Computed values

Formula  Space group  Theory  Result  measured
CaMgS2  R-3m  r2SCAN  optical permittivity ε$_{opt}$ 4.80; lattice contribution to the static dielectric constant 7.89; refractive index n 2.19; birefringence 0.008; normal-incidence reflectance below the band gap 0.139; electronic part of the polarisability (α$_{el}$) 10.8 Å³ per formula unit  -
SrGe2  Pnma  r2SCAN  optical permittivity ε$_{opt}$ 13.2; lattice contribution to the static dielectric constant 7.38; refractive index n 3.64; birefringence 0.106; normal-incidence reflectance below the band gap 0.323; electronic part of the polarisability (α$_{el}$) 15.6 Å³ per formula unit  -
wurtzite BAs  P6$_3$mc  HSE06  optical permittivity ε$_{opt}$ 8.79; refractive index n 2.96; birefringence 0.092; normal-incidence reflectance below the band gap 0.246; electronic part of the polarisability (α$_{el}$) 4.71 Å³ per formula unit  BAs (F-43m): refractive index = 3.29 (at 657 nm, Fabry-Perot interference)
Cu$_4$Ti$_3$O$_8$  R-3m  r²SCAN+U  optical permittivity ε$_{opt}$ 6.84; frequency of the lowest Γ-point optical mode -115 1/cm; max. Gamma-point phonon frequency (incl. LO/TO splitting) 760 1/cm  -